Calculated properties

1. rhombohedral CdMnTe2 [R3m, no. 160]: DFT-LDA (remark: not the ground state; without LO-TO splitting) highest optical phonon frequency at Γ 194 cm^-1
2. orthorhombic SrTe3S6 [Cmc21, no. 36]: r2SCAN+rVV10 (remark: has imaginary modes; without LO-TO splitting) highest optical phonon frequency at Γ 352 cm^-1
3. trigonal LaCu2InO4 [P-3m1, no. 164], (0001) in-plane biaxial strain of +3%: HISS+SOC (remark: without LO-TO splitting) highest optical phonon frequency at Γ 728 cm^-1
4. trigonal GaAlPSb [P3m1, no. 156], shear strain of +3.38% between the [0001] and [11-20] directions: DFT-LDA (remark: without LO-TO splitting) highest optical phonon frequency at Γ 422 cm^-1
5. zinc-blende indium monophosphide: HSE06+D3 (remark: without LO-TO splitting) highest optical phonon frequency at Γ 315 cm^-1; vs lab value: highest zone-centre phonon 305 cm⁻¹ (zinc blende, single crystal, 300 K, Raman scattering)
6. hexagonal SrPdO3 [P63mc, no. 186]: r2SCAN meta-GGA (remark: has imaginary modes; without LO-TO splitting) highest optical phonon frequency at Γ 632 cm^-1
7. orthorhombic Al3B2As5 [Imm2, no. 44], using the Ga3B2As5 cell parameters: DFT (PBEsol) (remark: without LO-TO splitting) highest optical phonon frequency at Γ 613 cm^-1
8. rhombohedral IrNiSi4 [R-3m, no. 166]: SevenNet-l3i5 (machine-learned potential) (remark: without LO-TO splitting) highest optical phonon frequency at Γ 295 cm^-1
9. BiSb3Te6 [Pm]: r2SCAN+D3(BJ) (remark: without LO-TO splitting) highest optical phonon frequency at Γ 168 cm^-1
10. rhombohedral Cd2Sc3InO8 [R-3m, no. 166], (0001) in-plane biaxial strain of -2.4%: r2SCAN meta-GGA (remark: without LO-TO splitting) highest optical phonon frequency at Γ 651 cm^-1
11. orthorhombic Sr4AuCu3 [Pmm2, no. 25]: PET-OMat-S (machine-learned potential) (remark: without LO-TO splitting) highest optical phonon frequency at Γ 144 cm^-1
12. tetragonal Pt2CoAl3 [P4/mmm, no. 123], -0.75% [110] uniaxial strain: r2SCAN meta-GGA (remark: without LO-TO splitting) highest optical phonon frequency at Γ 360 cm^-1
13. hexagonal V4ZnC2As [P-6m2, no. 187]: PET-OMat-S (machine-learned potential) (remark: without LO-TO splitting) highest optical phonon frequency at Γ 661 cm^-1
14. orthorhombic LaPdZn2Si [Imm2, no. 44]: DFT (PBEsol) (remark: without LO-TO splitting) highest optical phonon frequency at Γ 311 cm^-1
15. trigonal Mo2RhAl9 [P312, no. 149]: PET-MAD-S 1.6 (machine-learned potential) (remark: without LO-TO splitting) highest optical phonon frequency at Γ 374 cm^-1
16. NbBSe [R-3m], +1.5% uniaxial strain along [1-100], other dimensions held: rVV10 (remark: without LO-TO splitting) highest optical phonon frequency at Γ 623 cm^-1
17. KLaS2 [P63/mmc]: r2SCAN+D3(BJ)-ATM (remark: without LO-TO splitting) highest optical phonon frequency at Γ 277 cm^-1
18. tetragonal BeCdGeTe4 [I-4, no. 82]: DFT (PBEsol) (remark: without LO-TO splitting) highest optical phonon frequency at Γ 452 cm^-1
19. orthorhombic Ca2MgPt2 [Immm, no. 71]: r2SCAN meta-GGA (remark: without LO-TO splitting) highest optical phonon frequency at Γ 306 cm^-1
20. trigonal BaInCr2O8 [P-3, no. 147]: r2SCAN+U (remark: has imaginary modes; without LO-TO splitting) highest optical phonon frequency at Γ 951 cm^-1
21. tetragonal KLi2PS4 [I-42m, no. 121]: HSE06 hybrid DFT (remark: without LO-TO splitting) highest optical phonon frequency at Γ 557 cm^-1
22. wolframite nickel tungsten oxide, (100) plane strained biaxially by +3%, remaining dimensions unchanged: r2SCAN meta-GGA (remark: not the ground state; without LO-TO splitting) highest optical phonon frequency at Γ 846 cm^-1; vs lab value: unstrained NiWO4 (P2/c): highest zone-centre phonon 887 cm⁻¹ (powder, Raman scattering)
23. cubic ScSn2TaO6 [Fm-3m, no. 225]: DFT (PBEsol) (remark: without LO-TO splitting) highest optical phonon frequency at Γ 863 cm^-1
24. hexagonal Pd2InTe [P-6m2, no. 187]: HSE06 hybrid DFT (remark: without LO-TO splitting) highest optical phonon frequency at Γ 177 cm^-1
25. BaCu2Ga5 [Immm]: SevenNet-0 (machine-learned potential) (remark: without LO-TO splitting) highest optical phonon frequency at Γ 238 cm^-1
26. Sr2Ru3O8 [C2/m]: r2SCAN meta-GGA (remark: without LO-TO splitting) highest optical phonon frequency at Γ 620 cm^-1
27. Sr2Ge4Te5S [C2/m]: r2SCAN meta-GGA (remark: without LO-TO splitting) highest optical phonon frequency at Γ 281 cm^-1
28. trigonal BaLaNi2P2 [P-3m1, no. 164]: SevenNet-l3i5 (machine-learned potential) (remark: without LO-TO splitting) highest optical phonon frequency at Γ 266 cm^-1
29. EuZrS3 [Pnma]: r2SCAN meta-GGA (remark: without LO-TO splitting) highest optical phonon frequency at Γ 398 cm^-1
30. metacinnabar (mercury(II) sulfide), +0.5% [001] uniaxial strain: PBEsol+D3 (remark: doubtful: the differences between the cells may be largely numerical noise or rounding; without LO-TO splitting) highest optical phonon frequency at Γ 219 cm^-1; vs lab value: HgS (F-43m): highest zone-centre phonon 177 cm⁻¹ (film, optical spectra)
31. monoclinic La2YRhO6 [P21/c, no. 14]: r2SCAN meta-GGA (remark: without LO-TO splitting) highest optical phonon frequency at Γ 649 cm^-1
32. tetragonal BaSr3Te4 [P4/mmm, no. 123]: DFT (PBEsol) (remark: without LO-TO splitting) highest optical phonon frequency at Γ 132 cm^-1